The first electron affinity of As is 0.80 eV.

The element Se has a first electron affinity of 2.02 eV.

The first electron affinity of Br is 3.36 eV.

What is the first electron affinity of Kr? It is zero or negative, since the atom doesn't bind an extra electron.

What is the first electron affinity of Rb? It is 0.49 eV.

The measured first electron affinity of Sr is 0.052 eV.

Tables give the first electron affinity of Y as 0.31 eV.

Tables give the first electron affinity of Zr as 0.43 eV.

Tables give the first electron affinity of Nb as 0.92 eV.

The element Mo has a first electron affinity of 0.75 eV.